Compound	Symmetry	Case	Method	Remark	Result	expt.
YInSe2	R-3m	-	DFT (r2SCAN)	-	computed band gap 1.0 eV	-
BaCd(SeO₄)₂	R3̄, rhombohedral	-	r2SCAN+SOC	-	valence spin splitting 0.00 meV; valence spin splitting coefficient α 0.00 eV Å; conduction spin splitting 0.00 meV; conduction spin splitting coefficient α 0.00 eV Å	-
amorphous Hf₁₆.₆₇O₆₆.₆₇Si₁₆.₆₇	-	substitutional rhenium on the hafnium site, mean over sites	hybrid DFT (HSE06)	this method failed its lab check; a learned potential made the glass	transition level above valence band (+3/+2) 1.14 eV; transition level below conduction band (+3/+2) 4.80 eV; transition level above valence band (+2/+1) 2.19 eV; transition level below conduction band (+2/+1) 3.75 eV; transition level above valence band (+1/0) 2.80 eV; transition level below conduction band (+1/0) 3.14 eV	-
La₄Sn₃	I4̄3d, cubic	-	hybrid DFT (HSE06)	-	computed band gap with spin-orbit coupling 0.00 eV	-
TiNbAlC	P3̄m1, trigonal	-	DFT (r2SCAN)	-	states at the Fermi level 0.26 per eV per atom	-
BaGa₂SiS₆	P1, triclinic	-	DD-r2SCANH with spin-orbit coupling	-	computed band gap 4.5 eV	BaGa2SiS6 (alloy, R3): band gap = 3.75 eV
ScMgNiIr	F4̄3m, cubic	-	DFT (r2SCAN)	-	energy of formation -0.6 eV per atom	-
HfZrO₄	I4₁md, tetragonal	(103) facet, top layer 2 O, then HfZr (out of Hf₃Zr), 2 O, 2 O and 2 O, from the bulk band edges	hybrid DFT (HSE06)	-	surface electron affinity 3.1 eV	-
ScZrCoZn	P4mm, tetragonal	-	PBEsol+DMFT	-	largest lasting moment of a d shell in the paramagnet 0.489 μB; largest instantaneous moment of a d shell 1.506 μB; mass enhancement of the quasiparticles 1.386	-
CrMn₂AlC	P4/mmm, tetragonal	-	DFT (r2SCAN)	-	nearest neighbours (Cr–C) 1.93 Å; nearest neighbours (Mn–C) 1.97 Å; nearest neighbours (Mn–Al) 2.76 Å	-
Rb₃Tl₃CoBr₈	R3̄m, rhombohedral	-	r2SCAN+U+rVV10	-	effective density of valence states at 300 K 1e+20 per cm³; distance to the next valence band of its spin 0.01 eV; distance to the valence top of the other spin 0.03 eV	-
Ca₂ScNbO₆	P2₁/c, monoclinic	electrons	r2SCAN+SOC	-	highest power factor over relaxation time (300 K) 25 ×10¹⁰ W/(m K² s); highest power factor over relaxation time (600 K) 55 ×10¹⁰ W/(m K² s); highest power factor over relaxation time (900 K) 77 ×10¹⁰ W/(m K² s)	-